First-principles data

[GGA-PBEsol] Ag2 In1 in Cmcm, No. 63, biaxially strained by -1.5% in the (001) plane (remark: doubtful: the k-mesh, or the interpolation on it, may be too coarse; without LO-TO splitting): maximum zone-center phonon frequency (no LO-TO splitting) = 164 cm-1
[r²SCAN] BaSi7P10 in P1, at 600 K: intragrain lattice thermal conductivity along a for a grain size of 100 nm = 1.9 W/(m·K), κ_L ∥ b (within one 100 nm grain) = 1.5 W/(m·K), intragranular κ_lat along the c axis (grain size 100 nm) = 1.4 W/(m·K)
[r²SCAN] Ba4 Nb1 O12 Ru3 in R-3m, No. 166: mean Bader charge on barium atoms = 1.62 e, mean Bader charge on ruthenium atoms = 1.64 e, mean Bader charge on niobium atoms = 2.77 e, mean Bader charge on oxygen atoms = -1.18 e
[r2SCAN+rVV10] C5H9N9O2S in P-1, No. 2: modulus of elasticity in shear = 7.5 GPa, Young modulus = 19.7 GPa, negative ratio of transverse to axial strain = 0.32, mass density = 1.73 g/cm3, bulk modulus = 15.4 GPa, universal anisotropy = 8.4
[r²SCAN] Ca3 Ge1 S4 in Pmm2, No. 25, substitutional phosphorus impurity at the sulfur site (PS) (next to 2 Ca and 4 Ge), 1-in-16 replacement: ΔE_sub = 1.80 eV
[r²SCAN] Ge2 Ta2 Ti1 in P4/mbm, No. 127, +2.25% [001]/[100] shear strain: mean nearest-neighbour distance = 2.579 Å, shortest center-to-vertex distance in the Ti coordination polyhedron = 2.632 Å, d_max from Ti to its first coordination shell = 2.632 Å
[r²SCAN] Ni1 P1 Rh1 in P-62m, No. 189: N(E_F) = 0.42 per eV per atom
[r²SCAN] Cs1 F3 La2 Te2 in R-3m, No. 166: mass density = 5.72 g/cm3, E_hull (compound itself excluded from the hull) = 105 meV atom⁻¹, atomisation energy per atom = 5.00 eV atom⁻¹
[GGA-PBEsol] Gd3 Si7 in Cmmm, No. 65: formation enthalpy = -0.50 eV atom⁻¹
[r2SCAN + SOC] C10H24BrN2NaO5 in C2, No. 5, free carriers (electrons) (remark: The electrons are so heavy that they may hop rather than move in bands, which the calculation assumes): thermoelectric power (TEP) at 600 K with doping of 1e+18 per cubic centimetre = -765 μV/K, thermoelectric power (TEP) at 600 K with doping of 1e+19 per cubic centimetre = -566 μV/K, thermoelectric power (TEP) at 600 K with doping of 1e+20 per cubic centimetre = -367 μV/K, thermoelectric power (TEP) at 600 K with doping of 1e+21 per cubic centimetre = -162 μV/K
[r2SCAN+U] CoAu2F8 in P21/c: distance to the convex hull = 0.0 meV atom⁻¹, mass density = 6.52 g/cm3, ΔE_f with SOC = -1.556 eV atom⁻¹
[r²SCAN] H6 In1 N1 O6 P2 in P6_3mc, No. 186: powder SHG coefficient = 0.13 pm/V, d_max for E(2ω) ∥ E(ω) = 0.23 pm/V, Miller's delta = 0.034 pm/V
[r2SCAN+U] Ag2 Ba2 Ca1 Cu1 F14 in C2/c, No. 15: abs(C_Q) for Cu = 112 MHz, highest Cu NQR frequency = 57.5 MHz
[r2SCAN+rVV10] K2MgTe2 in Cmc21: maximum thickness-extensional electromechanical coupling k_t² = 4.0 %, d_33,max = 16.9 pC/N, maximum longitudinal piezoelectric constant e_33 = 0.26 C/m², largest thin-film transverse piezoelectric coefficient e31,f = 0.24 C/m², g_33,max = 243.9 mV m/N, maximum piezoelectric energy-harvesting FOM (e31,f)²/(ε_0ε_r) = 0.9 GPa
[r²SCAN] Hf8Zn2C3N3 in P-3m1: N(E_F) = 0.29 per eV per atom
[r²SCAN] Co1 Ir1 Ti1 Zn1 in F-43m, No. 216: compression modulus = 193 GPa
[r2SCAN+rVV10] Sb2 Sn1 Te4 in R-3m, No. 166: rms atomic displacement of tin per Cartesian direction at 298 K = 0.132 Å, rms atomic displacement of antimony per Cartesian direction at 298 K = 0.130 Å, rms atomic displacement of tellurium per Cartesian direction at 298 K = 0.111 Å
[r2SCAN + SOC] ordered Bi2Te0.5S2.5 in C2/m, No. 12 (remark: The undoped crystal's own electrons and holes change the coefficient by 10 μV/K or more up to 10¹⁸ per cm³ at 300 K, up to 10²⁰ at 600 K and up to 10²⁰ at 900 K, and the second set's often at heavier doping and lower temperature too. Those values, of which some even have their sign reversed, hang on the gap, and on giving electrons and holes the same relaxation time. r2SCAN usually makes a gap too narrow. HSE06 gives these bands a gap of 0.33 eV): conductivity-to-relaxation-time ratio (undoped, most conductive direction, 300 K) = 0.14 ×10¹⁸ per Ω m s, conductivity-to-relaxation-time ratio (undoped, most conductive direction, 600 K) = 2.7 ×10¹⁸ per Ω m s, conductivity-to-relaxation-time ratio (undoped, most conductive direction, 900 K) = 8.8 ×10¹⁸ per Ω m s, electrical conductivity divided by relaxation time (undoped, second-best conducting axis, 300 K) = 0.069 ×10¹⁸ per Ω m s, electrical conductivity divided by relaxation time (undoped, second-best conducting axis, 600 K) = 1.9 ×10¹⁸ per Ω m s, electrical conductivity divided by relaxation time (undoped, second-best conducting axis, 900 K) = 7.0 ×10¹⁸ per Ω m s
[r²SCAN] huntite-type NdAl3(BO3)4: maximum thickness-shear-mode (TSM) coupling coefficient k² = 11.6 %, thin-film piezo coefficient e31f (max.) = 1.58 C/m², maximum harvesting FOM (e_31,f)²/(ε_0ε_r) = 28.7 GPa
[r²SCAN] ordered AlSb0.5P0.5 in I-42d, No. 122, (112) surface: surface energy per unit area = 0.95 J m⁻²
[HSE] wolframite-type NiMoO4, substitutional beryllium impurity at the nickel site (BeNi), 1-in-4 replacement (remark: not the ground state): theoretical largest gap near E_F = 3.167 eV, theoretical gap between the highest occupied and lowest unoccupied levels = 3.167 eV, net μ_spin per cell = 6 μ_B, largest local magnetic moment (spin contribution) = 1.736 μ_B [measured: undoped NiMoO4 (P2/c): band gap = 1.7 eV (polycrystal, 295 K, optical reflectance edge)]
[HSE03] KMnF2Cl2 in P4/mmm: min. optical phonon freq. at Γ (imag. as negative) = 89.50 cm-1
[HSE06 + SOC] In0.1875Ga0.8125As0.875P0.125/Ge on Ge(110): ΔE_v (In0.1875Ga0.8125As0.875P0.125 relative to Ge) = -0.541 eV, theoretical bandgap of In0.1875Ga0.8125As0.875P0.125 = 1.183 eV, theoretical bandgap of Ge = 0.716 eV
[r²SCAN] V2MoO8 in Cmm2: refractive index for light polarized along the a axis = 2.577, refractive index for light polarized along the b axis = 2.649, n (E ∥ c) = 1.972
[r2SCAN+rVV10] Cr2Ta2O11 in R-3m: valence-band separation E_v1 − E_v2 = 0.00 eV
[r²SCAN] Cu8AuAl2 in C2/m: partial DOS of Cu 3d states at E_F per eV and Cu atom = 0.096, partial DOS of Au 5d states at E_F per eV and Au atom = 0.099, partial DOS of Al 3p states at E_F per eV and Al atom = 0.40
[r2SCAN+rVV10 and HSE06] Co(CH4N2S)2(SCN)2 in P-1: ε_inf = 3.53, ε_ionic = 2.51, optical index n = 1.88, n_max − n_min = 0.384, optical reflectivity at photon energies below E_g = 0.093, electronic polarisability = 29.5 Å³ per formula unit
[HSE] S2 Sn1 in P6_3/mmc, No. 194, (0001) surface, S-terminated, with Sn beneath, from the bulk band edges: surface ionization potential = 7.36 eV [measured: S2 Sn1 (P-3m1): surface ionisation energy = 6.54 eV]
[DD-RSH-CAM] As1 Ba1 F1 Mg1 in P4/nmm, No. 129, vacant arsenic site (VAs) (remark: further charges may be stable): (+3/+2) charge transition level above the VBM = 0.34 eV, (+3/+2) charge transition level below the CBM = 2.29 eV, (+2/+1) charge transition level above the VBM = 0.86 eV, (+2/+1) charge transition level below the CBM = 1.77 eV, (+1/0) charge transition level above the VBM = 2.29 eV, (+1/0) charge transition level below the CBM = 0.34 eV
[r²SCAN] Ba1 F6 S1 in C2, No. 5 (remark: signs depend on the cell's orientation): second harmonic generation (SHG) coefficient d23 = 2.36 pm/V, second harmonic generation (SHG) coefficient d14 = 1.84 pm/V, second harmonic generation (SHG) coefficient d16 = 0.98 pm/V, second harmonic generation (SHG) coefficient d22 = -0.79 pm/V
[GW (G0W0 from r2SCAN)] alpha-cristobalite SiO2 in P4_12_12, No. 92: theoretical energy band gap = 9.59 eV [measured: SiO2 (quartz, P3121): band gap = 9.0 eV (approximate)]
[r2SCAN+U] Bi3 Fe1 O6 in Cmc2_1, No. 36: magnetic moment per atom = 0.00 μB/atom